DFT results

HSE gives monoclinic FeV₂S₄ (space group C2/m, #12) an electron mass in the lightest direction of 0.89 m_e, an electron mass in the heaviest direction of 7.0 m_e, an electron density of states mass of 3.4 m_e, an effective density of conduction states at 300 K of 1.6e+20 per cm³, a hole mass of 1.5 m_e and a hole mass in the lightest direction of 0.83 m_e.

r2SCAN+SOC gives cubic V₂MoIr (space group Fm3̄m, #225) a volume of 13.9 Å³ per atom.

HSE predicts that wolframite InTaO4 (space group P2/c) (+1% biaxial strain in the (001) plane) has a volume of 12.2 Å³ per atom. As measured, unstrained InTaO4 (P2/c) has a volume of 11.98 Å³/atom (diffraction).

PET-OMAD-S (machine-learned potential) predicts that half-Heusler LiMgP (space group F-43m) has an energy of formation of -0.77 eV per atom.

r²SCAN gives trigonal Ca₃ZnGe₅O₁₄ (space group P321, #150) a quadrupole coupling size (Zn) of 7.38 MHz and a highest NQR line (Zn) of 2.21 MHz.

r²SCAN gives tetragonal BaNb₄O₆ (space group P4/mmm, #123) (at 600 K) a frequency below which heat is carried (50%) of 133 cm-1 and a frequency below which heat is carried (90%) of 372 cm-1.

r²SCAN predicts that orthorhombic Pr₃Mn₄Sn₄ (space group Immm, #71) has a net moment without 4f moments of 0.00 μB per formula unit.

r2SCAN+rVV10 with HSE06 band edges gives P4̄m2 InGaSb₂(001) [zincblende (100)]/I4/mmm K₂HgO₂(001) a valence offset (film less substrate) of 2.78 eV and a conduction offset (film less substrate) of -0.39 eV.

PBEsol+DMFT gives tetragonal Ti₄Ir₂Co₄NiPtAl₄ (space group I4̄2m, #121) (+2% uniaxial strain along [001], other dimensions held) a largest lasting moment of a d shell in the paramagnet of 0.758 μB, a largest instantaneous moment of a d shell of 1.562 μB and a mass enhancement of the quasiparticles of 2.200.

HSE predicts that the (100) surface of Na3GaB4O9 (space group P21/m) (ending in Na over 2 O, from the bulk band edges) has a surface ionization energy of 6.52 eV.

r²SCAN gives rhombohedral Zn₃AlGa₄ (space group R3̄m, #166) (remark: doubtful: the cell and its end members may not have kept one structure) an energy of mixing from Zn3Ga5 and Zn3Al5 in the R-3m structure of 13.96 meV/atom.

r2SCAN+SOC predicts that hole carriers in defect chalcopyrite magnesium gallium selenide has a Seebeck coefficient at 600 K (doping 1e+18 per cm³) of 682 μV/K, a Seebeck coefficient at 600 K (doping 1e+19 per cm³) of 484 μV/K, a Seebeck coefficient at 600 K (doping 1e+20 per cm³) of 290 μV/K and a Seebeck coefficient at 600 K (doping 1e+21 per cm³) of 125 μV/K.